Calculated properties

## C3 Cu3 Mo4 Sc2 (No. 15)
DFT-r2SCAN results
resistivity times mean free path along worst axis: 37.8 ×10⁻¹⁶ Ω m²

## Mn1 O6 Ru1 Sr2 (No. 87), (112) slab
DFT-r2SCAN results
surface energy: 1.34 J/m2

## Bi1 In1 Se3 (No. 62)
r2SCAN+rVV10 results
bulk over shear modulus: 2.30
longitudinal sound speed: 2.87 km/s
transverse sound speed: 1.51 km/s
mean sound speed: 1.69 km/s
Debye temperature: 167 K
minimum lattice thermal conductivity: 0.36 W/(m K)

## PbSnO3 (C2/m), (100) surface, 12.5 Å film
DFT-r2SCAN results
surface electron affinity: 4.28 eV

## La4 O13 Si3 Yb1 (No. 173), (0001) slab
DFT-r2SCAN results
remark: may be polar
surface energy: 1.26 J/m2

## Bi5 V1 Zr10 (No. 97)
DFT-r2SCAN results
shear modulus: 50.7 GPa
Young's modulus: 131 GPa
Poisson ratio: 0.29
density: 9.06 g/cm³
hydrostatic bulk modulus: 104 GPa
universal anisotropy index: 0.44

## ordered GaP$_{0.8}$Sb$_{0.2}$ (No. 160), P = 3 GPa
DFT-r2SCAN results
lowest optical phonon at the zone centre (negative if imaginary): 42.02 cm⁻¹

## Ba3 Sn2 Zn2 (No. 12)
DFT-r2SCAN results
plasma frequency: 1.95 eV
rms Fermi velocity: 3.19 ×10⁵ m/s
resistivity times mean free path: 44.7 ×10⁻¹⁶ Ω m²
lowest plasma frequency: 1.58 eV
highest plasma frequency: 2.26 eV
resistivity times mean free path along best axis: 38.2 ×10⁻¹⁶ Ω m²

## CoRh2Al4 (P4/mmm)
DFT-r2SCAN results
width of hyperbolic range: 0.00 eV
mean interband ε2 from 800 to 2500 nm: 27

## La1 O8 P2 Ti1 (No. 5), at a temperature of 300 K
r2SCAN+U results
median free path (heat carriers): 13 nm
median speed (heat carriers): 2.9 km/s
median lifetime (heat carriers): 4.2 ps

## Ag6 F12 Sb1 (No. 148)
DFT-r2SCAN results
bulk modulus: 46 GPa

## delafossite silver aluminate (No. 166), (10$\bar{1}$0) slab, 6.7-Å-thick slab
AM05 results
calculated band gap: 0.00 eV
measured: bulk AgAlO2 (3-layer polytype, R-3m): band gap 3.2 eV (powder, diffuse reflectance)

## Ag1 Ga4 Pd1 Sc2 (No. 38)
DFT-r2SCAN results
absorption of a small sphere in water (400 to 700 nm): 14 μm²/μm³
absorption of a small sphere in water (700 to 1350 nm): 4.7 μm²/μm³

## Cs3 Pa1 S6 Sr2 (No. 12)
r2SCAN+rVV10 results
mean Bader charge (Cs): 0.79 e
mean Bader charge (Sr): 1.53 e
mean Bader charge (Pa): 2.38 e
mean Bader charge (S): -1.30 e

## Ni(111)/scheelite-type BaWO$_4$(001) stack
r2SCAN+rVV10 results
remark: this method failed a lab check: a work of adhesion's change between two substrates
work of separation: 0.75 J/m²
work of adhesion (at most twice the metal's surface energy): 0.75 J/m²
contact angle: 134 degrees

## Au2 Mn2 Pd1 (No. 12)
DFT-r2SCAN results
volume: 15.9 Å³/atom

## Ir1 V7 (No. 229)
DFT-HSE06 results
volume: 13.0 Å³/atom

## F4 Tl1 V1 (No. 11)
r2SCAN+U results
electron mass (at 2° from a): 21 m_e

## Rb2 Se1 Te2 Tl2 (No. 12)
r2SCAN+rVV10 results
permittivity at 633 nm (ε1): 3.6
permittivity at 633 nm (ε2): 3.5

## Hf1 Mg1 Pd2 Sb2 (No. 122)
DFT-r2SCAN results
bulk over shear modulus: 2.29
longitudinal sound speed: 4.47 km/s
transverse sound speed: 2.35 km/s
mean sound speed: 2.63 km/s
Debye temperature: 283 K
minimum lattice thermal conductivity: 0.67 W/(m K)

## MnPt9Cu2 (P4/mmm)
DFT-r2SCAN results
mean Bader charge (Mn): 1.14 e
mean Bader charge (Pt): -0.24 e
mean Bader charge (Cu): 0.50 e

## Cu1 Hf1 Si4 Zr1, thin (001)-oriented layer, roughly 7 angstroms thick, using the ordered phase's crystallographic axes, outermost copper atoms replaced by zinc
DFT-PBEsol results
mean distance to the nearest neighbour: 2.489 Å
height between the outermost atoms: 6.079 Å
distance from a replaced site to the nearest atom of the rest of the film: 2.365 Å

## ZrRh2 (P63/mmc)
DFT (LDA) results
density of states within about 0.2 eV of the Fermi level: 0.521 states/eV per atom

## B6 Fe22 W1 (No. 216)
DFT-r2SCAN results
magnetic moment: 1.80 μB/atom

## N1 S1 Zr6 (No. 155)
DFT-r2SCAN results
absorption of a small sphere in water (400 to 700 nm): 15 μm²/μm³
absorption of a small sphere in water (700 to 1350 nm): 5.0 μm²/μm³

## F6 K1 Sn2 Tl1 (No. 15), tin-119 Mössbauer spectra
DFT-r2SCAN results
isomer shift against CaSnO3 or SnO2 (Sn): 2.85 mm/s
quadrupole splitting (Sn): 2.00 mm/s
field gradient Vzz (Sn): -23.9 ×10²¹ V/m²
field gradient's asymmetry (Sn): 0.23

## Ag2 Ba2 La2 S5 Se1 (No. 8), lattice parameters set to Sr$_2$La$_2$Ag$_2$SeS$_5$ values
DFT-PBEsol results
remark: doubtful
static dielectric constant: 15.5

## 6H-barium ruthenate (No. 194), Au-for-Ru substitution (site 2 of 2), sublattice concentration 1/6
BEEF-vdW results
density of states within about 0.4 eV of the Fermi level: 0.673 states/eV per atom

## F-43m GaN(111)A on R3m MoS2(0001)
r2SCAN+rVV10 results
work of separation: 0.603 J/m²
shortest distance across: 1.59 Å
interface dipole: -0.166 eV

## C12H8Cl6O2 (P-1)
r2SCAN+rVV10 shifted to the HSE06 gap results
refractive index at 589 nm (at 54° from a): 1.68
refractive index at 589 nm (at 30° from c): 1.76
refractive index at 589 nm (at 38° from b): 1.88

## Ca1 Ge1 Mg1 (No. 186)
PET-OMAD-S (machine-learned potential) results
formation energy: -0.54 eV/atom

## CeIn2 (Cmmm)
DFT-r2SCAN results
formation energy: -0.55 eV/atom